Simulation summary

As measured, VSi2 (P6222) has a bulk modulus of 167.2 GPa (single crystal, Hill average of measured single-crystal elastic constants). With r²SCAN, we obtain for VSi2 (vanadium disilicide) (No. 139) a bulk modulus of 187 GPa. With r²SCAN, we obtain for Cu(IO3)2 (copper iodate) (No. 4) a bulk modulus of 36 GPa.